Simulation summary

1. trigonal lithium barium calcium phosphide Li$_{2}$BaCaP$_{2}$ [P$\bar{3}$m1], at 300 K: r2SCAN κ$_{L}$ along a 1.8 W m⁻¹ K⁻¹, κ$_{L}$,b 1.8 W m⁻¹ K⁻¹, phonon thermal conductivity parallel to c 1.1 W m⁻¹ K⁻¹
2. hexagonal tungsten molybdenum sulfide WMo$_{3}$S$_{8}$ [P$\bar{6}$m2], at 300 K: r²SCAN+rVV10 κ$_{L}$ along a 130 W m⁻¹ K⁻¹, κ$_{L}$,b 130 W m⁻¹ K⁻¹, phonon thermal conductivity parallel to c 1.4 W m⁻¹ K⁻¹
3. monoclinic Nd2 O4 [C2/m], at 300 K: r2SCAN lattice component of thermal conductivity (κ$_{l}$) 11 W m⁻¹ K⁻¹, monoisotopic lattice thermal conductivity 11 W m⁻¹ K⁻¹, lattice thermal conductivity of a polycrystal with 100 nm grains 7.0 W m⁻¹ K⁻¹, lattice thermal diffusivity 4.9 mm²/s, constant-volume heat capacity 2.31 MJ/(m³ K), anharmonic phonon line width in % of frequency (heat-capacity-weighted average) 1.6
4. monoclinic Dy2 O6 S1 [C2/c], at 600 K: r2SCAN lattice component of thermal conductivity (κ$_{l}$) 2.3 W m⁻¹ K⁻¹, monoisotopic lattice thermal conductivity 2.3 W m⁻¹ K⁻¹, lattice thermal conductivity of a polycrystal with 100 nm grains 2.1 W m⁻¹ K⁻¹, lattice thermal diffusivity 0.73 mm²/s, constant-volume heat capacity 3.14 MJ/(m³ K), anharmonic phonon line width in % of frequency (heat-capacity-weighted average) 3.8
5. TiMnNiAl [F-43m], at 300 K: r2SCAN lattice component of thermal conductivity (κ$_{l}$) 39 W m⁻¹ K⁻¹, monoisotopic lattice thermal conductivity 46 W m⁻¹ K⁻¹, lattice thermal conductivity of a polycrystal with 100 nm grains 24 W m⁻¹ K⁻¹, lattice thermal diffusivity 13 mm²/s, constant-volume heat capacity 2.92 MJ/(m³ K), anharmonic phonon line width in % of frequency (heat-capacity-weighted average) 0.26
6. Ruddlesden-Popper Ba$_{3}$Zr$_{2}$S$_{7}$ [P4$_{2}$/mnm], at 300 K: r²SCAN+rVV10 lattice component of thermal conductivity (κ$_{l}$) 1.0 W m⁻¹ K⁻¹, monoisotopic lattice thermal conductivity 1.1 W m⁻¹ K⁻¹, lattice thermal conductivity of a polycrystal with 100 nm grains 1.0 W m⁻¹ K⁻¹, lattice thermal diffusivity 0.72 mm²/s, constant-volume heat capacity 1.45 MJ/(m³ K), anharmonic phonon line width in % of frequency (heat-capacity-weighted average) 6.5 [lab value: thermal conductivity = 0.45 W/(m K) (along c, 295 K, time-domain thermoreflectance)]
7. kesterite-type Ag$_{2}$ZnGeSe$_{4}$, at 300 K: r2SCAN κ$_{L}$ along a 0.60 W m⁻¹ K⁻¹, κ$_{L}$,b 0.60 W m⁻¹ K⁻¹, phonon thermal conductivity parallel to c 0.49 W m⁻¹ K⁻¹
8. orthorhombic zinc palladium oxide Zn$_{2}$PdO$_{4}$ [Imma], at 300 K: r2SCAN κ$_{L}$ along a 13 W m⁻¹ K⁻¹, κ$_{L}$,b 21 W m⁻¹ K⁻¹, phonon thermal conductivity parallel to c 15 W m⁻¹ K⁻¹
9. Mn2VSe4 [C2/m], at 300 K: r2SCAN (remark: metallic, and in good metals electrons carry most of the heat; the lattice part leaves out scattering by electrons, so may be too high) κ$_{L}$ along a 2.2 W m⁻¹ K⁻¹, κ$_{L}$,b 2.7 W m⁻¹ K⁻¹, phonon thermal conductivity parallel to c 2.0 W m⁻¹ K⁻¹
10. hexagonal terbium indium oxide TbInO$_{3}$ [P6$_{3}$cm], at 300 K: r2SCAN κ$_{L}$ along a 12 W m⁻¹ K⁻¹, κ$_{L}$,b 12 W m⁻¹ K⁻¹, phonon thermal conductivity parallel to c 14 W m⁻¹ K⁻¹
11. monoclinic barium titanium fluoride BaTi$_{2}$F$_{10}$ [C2/c], at 300 K: r2SCAN κ$_{L}$ along a 1.4 W m⁻¹ K⁻¹, κ$_{L}$,b 0.85 W m⁻¹ K⁻¹, phonon thermal conductivity parallel to c 1.4 W m⁻¹ K⁻¹
12. C49 HfGe$_{2}$, at 600 K: r2SCAN (remark: metallic, and in good metals electrons carry most of the heat; by r2SCAN, their part is 28 W/(m K) at 300 K; the lattice part leaves out scattering by electrons, so may be too high) κ$_{L}$ along a 7.0 W m⁻¹ K⁻¹, κ$_{L}$,b 2.5 W m⁻¹ K⁻¹, phonon thermal conductivity parallel to c 8.1 W m⁻¹ K⁻¹
13. rhombohedral lead oxide Pb$_{2}$O$_{3}$ [R$\bar{3}$], at 600 K: r²SCAN+rVV10 κ$_{L}$ along a 2.4 W m⁻¹ K⁻¹, κ$_{L}$,b 2.4 W m⁻¹ K⁻¹
14. orthorhombic Cd2 Mg1 S1 Se2 [Cmc2$_{1}$], at 300 K: r²SCAN+rVV10 lattice component of thermal conductivity (κ$_{l}$) 4.1 W m⁻¹ K⁻¹, monoisotopic lattice thermal conductivity 4.2 W m⁻¹ K⁻¹, lattice thermal conductivity of a polycrystal with 100 nm grains 2.0 W m⁻¹ K⁻¹, lattice thermal diffusivity 2.8 mm²/s, constant-volume heat capacity 1.47 MJ/(m³ K), anharmonic phonon line width in % of frequency (heat-capacity-weighted average) 1.8
15. rhombohedral potassium neodymium telluride KNdTe$_{2}$ [R$\bar{3}$m], at 300 K: r²SCAN+rVV10 lattice component of thermal conductivity (κ$_{l}$) 2.9 W m⁻¹ K⁻¹, monoisotopic lattice thermal conductivity 3.0 W m⁻¹ K⁻¹, lattice thermal conductivity of a polycrystal with 100 nm grains 2.3 W m⁻¹ K⁻¹, lattice thermal diffusivity 2.6 mm²/s, constant-volume heat capacity 1.10 MJ/(m³ K), anharmonic phonon line width in % of frequency (heat-capacity-weighted average) 1.4
16. A-type Pr2O3 [P-3m1], at 600 K: r2SCAN κ$_{L}$ along a 2.6 W m⁻¹ K⁻¹, κ$_{L}$,b 2.6 W m⁻¹ K⁻¹, phonon thermal conductivity parallel to c 2.5 W m⁻¹ K⁻¹